compound; space group; system; theory; volume [Å³ per atom]; observed
trigonal Ac2O3 (actinium oxide); #164; external pressure of 4 GPa; r2SCAN+rVV10; 17.5; Ac2O3 (P-3m1) at ambient pressure: volume = 18.16 Å³/atom (diffraction)
tetragonal P4V5; #87; -; r²SCAN; 14.1; -
monoclinic Hg3Se5Zn2; #8; [100] axis strained uniaxially by +3%; r²SCAN; 26.9; -
monoclinic Ge2Pt2Si; #8; -; BEEF-vdW; 19.2; -
orthorhombic Cu5NiZn6; #71; -; r²SCAN; 12.3; -
B2 strontium oxide; -; external pressure of 15 GPa; HSE; 13.4; SrO (Fm-3m) at ambient pressure: volume = 17.19 Å³/atom (298 K, diffraction)
hexagonal Bi2Hf6Nb; #189; -; r²SCAN; 22.6; -
RbFeF6; R-3m; spins parallel; GGA-PBEsol; 15.3; -
tetragonal CoCuNi2; #123; -; PET-OMat-S (machine-learned potential); 11.0; -
monoclinic AuMgPd; #8; -; r²SCAN; 16.3; -
trigonal PtS3TeV; #156; -; rVV10; 21.4; -
KAgCl3; R-3c; -1.6% biaxial strain in the (0001) plane; r²SCAN; 25.3; -
tetragonal MgS3Sc2; #139; -; r²SCAN; 17.7; -
trigonal Al2AsGaN2; #156; (10-10)-plane biaxial strain: -0.75%; N12; 13.3; -
Pd8Au2AlIn; P-1; -; SG4; 15.2; -
Ba5Bi5O13; C2; -; r²SCAN; 18.3; -